Crystal  Symmetry  Case  Method  Remark  Result  lab value
ternary skutterudite Ge3Ir2S3  R-3  germanium vacancy (VGe), Wyckoff position 18f (0.02, 0.18, 0.34), at the chemical potential limit most favorable to the defect  r²SCAN with HSE06 band edges  -  formation energy with the Fermi level at midgap 2.21 eV  -
La2PdGe  Amm2  -  r2SCAN  -  average interband ε₂ between 800 and 2500 nm 35  -
Al2TiS4  Cmcm  -  r²SCAN+rVV10  -  atomic volume 18.0 Å³ per atom  -
Ga2AlN3  C222  -  HLE17  -  calculated energy gap 3.03 eV  Ga2AlN3 (alloy, P63mc): band gap = 4.09 eV (film, photoluminescence peak)
Mg5Rh6Al  Immm  -  r2SCAN  -  DOS at E_F 0.41 per eV per atom  -
Cs3AlO3  P21/c  -  r2SCAN  -  bulk modulus B_0 25 GPa  -
YPd7Te2  I4/mmm  -  r2SCAN  -  ρλ along the worst axis 27.7 ×10⁻¹⁶ Ω m²  -
TaRuCoNi  Pmmm  -  SOGGA  -  frequency of the lowest Γ-point optical mode (negative values denote imaginary frequencies) 149.4 cm^-1  -
Mo2S2SeTe  Cm  ε_biax = +2% in the (100) plane, all other strains zero  rVV10  without LO-TO splitting  top zone-centre optical mode 392 cm^-1  -
SrCaZn10  Pmmm  -  r2SCAN  -  magnitude of C_Q(Ca) 0.827 MHz; max. NQR freq. (Ca) 0.175 MHz  -
C4H2O4Pb  P21/c  -  r²SCAN+rVV10  -  convex hull distance ΔE_hull 207 meV atom⁻¹; E_coh 5.33 eV per atom; ρ 4.18 g/cc; ΔH_f (incl. SOC) -0.750 eV per atom  -
brownmillerite Sr2In2O5  Ima2  +2% uniaxial strain parallel to [001]  r2SCAN  -  energy relative to the unstrained structure 2.567 meV atom⁻¹; σ (uniaxial, tension positive) 2.662 GPa  -
BaLa3Ru  Pmmm  -  r2SCAN  -  plasma energy ħω_p 2.74 eV; root-mean-square Fermi velocity 3.16 ×10⁵ m/s; ρ_0λ product 22.5 ×10⁻¹⁶ Ω m²; ħω_p,min 2.18 eV; largest intraband plasma frequency 3.37 eV; figure of merit ρλ along the optimal transport axis 16.8 ×10⁻¹⁶ Ω m²  -
TaV2Si6  C222  -  r2SCAN  -  calculated E_gap with SO coupling 0.00 eV  -
CaGd4O7  P-1  -  r2SCAN  -  ΔH_f -3.60 eV per atom  -
I4/mcm Zr2Si(001) on Fm-3m NaF(100)  -  -  r²SCAN+rVV10 with HSE06 band edges  this method failed a lab check: a barrier's change between two metals on one substrate  n-SBH 1.60 eV; p-SBH 7.24 eV  -
Y6Se5S  C2/m  -  r2SCAN  -  C11 134 GPa; C12 46.0 GPa; C13 61.6 GPa; C22 132 GPa; C23 61.8 GPa; C33 117 GPa  -
Cs2RbPaS4  P2/m  -  r²SCAN+rVV10  -  minimum Pa–S interatomic distance 2.54 Å; minimum Rb–S interatomic distance 3.21 Å; minimum Cs–S interatomic distance 3.35 Å  -
Ag2SiTeO6  R3  antimony atom occupying a tellurium lattice site (SbTe)  r²SCAN+rVV10, against HSE06's band edges  -  dopant acceptor ionization energy E_A − E_V 0.86 eV; distance of the deepest charge transition level from the closer band edge 0.86 eV  -
Ca3Tl3SeS2Cl3  Cm  -2% uniaxial strain parallel to [100]  r²SCAN+rVV10  -  frequency of the lowest Γ-point optical mode (negative values denote imaginary frequencies) 41.82 cm^-1  -
VW2Mo5  I4/mmm  -  PBEsol  -  frequency of the lowest Γ-point optical mode (negative values denote imaginary frequencies) 142.5 cm^-1  -
Ba3Au4Al2  C2/m  -  r2SCAN  -  bare Drude plasma energy 2.74 eV; minimum unscreened plasma energy over polarizations 1.95 eV; lowest-energy plasmon 7.85 eV; LSPR quality factor −ε′/ε″ (λ = 633 nm) 0.39; solar absorptivity of the opaque material 43 %; luminous transmittance T_lum for a 10 nm thin film 39 %  -
MoSeS  P-3m1  -  Boltzmann equation in r²SCAN+rVV10  -  coherence fraction κ_C/(κ_P + κ_C) at 300 K from r2SCAN BTE calculations 0.00 %; ratio of maximum to minimum directional lattice thermal conductivity at 300 K from the Boltzmann transport equation with the r2SCAN functional 38.64; minimum principal component of κ_ph(300 K) from the BTE at the r²SCAN level 1.69 W/m·K; mean fractional phonon linewidth at T = 300 K from r²SCAN Boltzmann transport calculations 0.30 %; mean phonon thermal conductivity κ_ph at 300 K calculated using r2SCAN with van der Waals corrections 44.1 W/m·K  -
Sc2TiO5  Pnma  -  r2SCAN  -  mean onsite force constant of the scandium atoms 215 N/m; mean onsite force constant of the titanium atoms 413 N/m; mean onsite force constant of the oxygen atoms 209 N/m  -
LiSr6Ru2O12  C2/m  -  r2SCAN  -  DOS at E_F 0.30 per eV per atom  -
Si (110) with a PdSi overlayer, with interfacial Ge  -  -  r²SCAN with HSE06 band edges  this method failed its lab check  n-SBH 0.64 eV; p-SBH 0.48 eV  -
Nb2AlB6  P6/mmm  -  r²SCAN+rVV10  -  ρ 5.70 g/cc; energy relative to competing phases 37 meV atom⁻¹; E_coh 6.65 eV per atom; Fermi-level density of states 0.27 per eV per atom  -
SrNiCr2O8  R-3  -  r²SCAN+U  -  m_n* parallel to the (001) plane 8.6 mₑ; electron effective mass along c 5.9 mₑ  -
Cd2HgZn3S6  P3m1  ε_biax = +2% in the (10-10) plane, all other strains zero  Stillinger-Weber (force field)  -  energy relative to the unstrained structure 9.437 meV atom⁻¹; half-trace of the in-plane stress tensor (compression negative) 3.173 GPa  -
1T-PdSe2  -  at p = 10 GPa  HSE12s  -  frequency of the lowest Γ-point optical mode (negative values denote imaginary frequencies) 131.4 cm^-1  -
Y5Au4In  P4/mmm  -  r2SCAN  -  average partial charge on yttrium by Bader partitioning 1.69 e; average partial charge on gold by Bader partitioning -1.77 e; average partial charge on indium by Bader partitioning -1.34 e  -
BaHfSi3O9  P-6c2  -  r2SCAN  -  linear pressure coefficient of E_g 48.5 meV/GPa; calculated V(dE_g/dV) -5.43 eV; calculated change in the smallest direct energy gap per unit volumetric strain -5.33 eV; bulk modulus under hydrostatic loading 112 GPa  -